Computed values

r²SCAN run on CaSi2 [P63mc] finished: enthalpy of formation = -0.43 eV atom⁻¹ [measured: CaSi2 (R-3m): formation enthalpy -151.04 kJ/mol]
r²SCAN run on RuFe2Sr3O9 [P-3m1] finished: enthalpy of formation = -2.23 eV atom⁻¹
r²SCAN run on Zr6Fe2Zn [Immm] finished: enthalpy of formation = -0.02 eV atom⁻¹
r²SCAN run on B2 AlPt finished: enthalpy of formation = -0.99 eV atom⁻¹ [measured: AlPt (P213): formation enthalpy -199.9 kJ/mol (quoted from the de Boer and Pretorius compilations)]
r²SCAN+rVV10 run on IrNaK2Cl6 [I4/m] finished: enthalpy of formation = -1.66 eV atom⁻¹
PET-OMAD-S+D3(BJ) (machine-learned potential) run on MgHgZn2Se4 [P-4m2] finished: enthalpy of formation = -0.61 eV atom⁻¹
GGA-PBEsol run on Ba2MnSe4 [I4/mmm] (remark: not the ground state; doubtful: it relaxed to a cell whose proportions differ from the given one's by over 8%) finished: enthalpy of formation = -1.29 eV atom⁻¹
r²SCAN run on AuMn31N32 [I4/mmm] finished: enthalpy of formation = -0.50 eV atom⁻¹
r²SCAN+rVV10 run on TiCsP2S8 [Cc] finished: enthalpy of formation = -0.84 eV atom⁻¹
r²SCAN run on Al4Pt3IrCa2 [P-4m2] finished: enthalpy of formation = -1.06 eV atom⁻¹
r²SCAN run on InAgAt4 [I-4] finished: enthalpy of formation = -0.67 eV atom⁻¹
RPA@r²SCAN run on ψ-In2Au3 finished: enthalpy of formation = -0.15 eV atom⁻¹